Calculated properties

We ran r²SCAN on orthorhombic V6CrCo (No. 65) and found that its mean spins within spheres (Co) is 0.35 μB. We ran HSE06 on Ag(i) in glassy Te33.33O66.67 (arithmetic mean over sites) (remark: this method failed its lab check; a learned potential made the glass) and found that its effective correlation energy U (charge 0) is -1.30 eV. When monoclinic TlIn2I3 (No. 11) is calculated with r2SCAN+rVV10, the energy above hull is 3 meV/atom, the cohesive energy is 2.59 eV/atom, the density is 6.11 g/cm³ and the formation energy with spin-orbit coupling is -0.548 eV/atom. We ran r2SCAN+U on NaCu3F7 (C2/c) and found that its volume is 11.8 Å³ per atom. In the lab, NaCu3F7 (C2/c) shows a volume of 12.06 Å³/atom (diffraction). We ran HISS on a (001) film of Fe4Al3 (about 10 Å thick ({100} on the underlying cubic axes)) and found that its calculated band gap is 0.00 eV. We ran r2SCAN+U on triclinic ZnNi2O4 (No. 1) and found that its net magnetic moment is 0.19 μB per atom. We ran rVV10 on monoclinic SnZr3S8 (No. 12) (remark: without LO-TO splitting) and found that its highest zone-center phonon frequency is 331 cm⁻¹. We ran r²SCAN on KLaO2 (R-3m) and found that its hole mass (in the ab plane) is 2.4 m_e and its hole mass (along c) is 8.8 m_e. We ran r2SCAN+rVV10 on TaTe4 (P4/ncc) and found that its vibrational free energy (50 K) is 20 meV/atom, its vibrational free energy (100 K) is 14 meV/atom, its vibrational free energy (200 K) is -12 meV/atom, its vibrational free energy (298 K) is -50 meV/atom, its vibrational free energy (600 K) is -211 meV/atom and its vibrational free energy (1000 K) is -485 meV/atom. When rhombohedral BaNi2Ir (No. 166) is calculated with r²SCAN, the magnetisation is 0.11 T and the spin polarisation at Fermi level is -80 %. When S vacancy in LaCuOS (P4/nmm) is calculated with HSE06 (remark: further charges may be stable), the transition level above valence band (+2/0) is 0.70 eV, the transition level below conduction band (+2/0) is 2.19 eV, the transition level above valence band (0/-2) is 2.60 eV and the transition level below conduction band (0/-2) is 0.30 eV. When trigonal Tl3Cd2MnCl9 (No. 164) is calculated with r2SCAN+U+rVV10, the largest spin moment within a sphere is 4.44 μB. When trigonal Co2PtNi3 (No. 156) is calculated with PBEsol, the net magnetic moment is 0.95 μB per atom. When cubic Mg6NiO8 (No. 225) (at a temperature of 600 K) is calculated with r2SCAN+U, the median free path (heat carriers) is 17 nm, the median speed (heat carriers) is 5.1 km/s and the median lifetime (heat carriers) is 3.3 ps. We ran HSE06 on orthorhombic Hf2ZrGa3Al6 (No. 69) (6 GPa) and found that its lowest optical phonon at the zone centre (negative if imaginary) is 80.24 cm⁻¹. We ran r2SCAN with HSE06 band edges on Nb3Au2 on ZnO (10-10) (remark: this method failed its lab check) and found that its electron barrier is -0.06 eV and its hole barrier is 2.56 eV. When NbMo2CrN4 (P3m1) (P3m1 order with 14% unlike pairs) is calculated with SevenNet-0 (machine-learned potential), the volume is 10.1 Å³ per atom. When tetragonal EuNi2As2 (No. 139) is calculated with HSE06, the calculated band gap is 0.00 eV. We ran r²SCAN on Ba2GeSe (Cmcm) and found that its density is 4.97 g/cm³, its energy above competing phases is 37 meV/atom, its cohesive energy is 4.14 eV/atom and its states at Fermi level is 0.21 per eV per atom. We ran r2SCAN+rVV10 on trigonal Sc2Te3 (No. 163) (at a temperature of 600 K) and found that its lattice thermal conductivity within one 100 nm grain (a) is 1.4 W/(m K), its lattice thermal conductivity within one 100 nm grain (b) is 1.4 W/(m K) and its lattice thermal conductivity within one 100 nm grain (c) is 1.1 W/(m K). We ran r2SCAN+D4 on chalcopyrite ZnSnSb2 and found that its formation energy is -0.09 eV per atom. When cubic Cs2NaVCl6 (No. 225) is calculated with r2SCAN+U+rVV10, the highest NQR line (Cl) is 9.63 MHz. When rock-salt TbAs is calculated with r²SCAN, the volume is 24.8 Å³ per atom. In the lab, it shows a volume of 24.69 Å³/atom (diffraction). When tetragonal CuAlSnSe4 (No. 82) is calculated with r²SCAN, the bulk modulus is 42 GPa.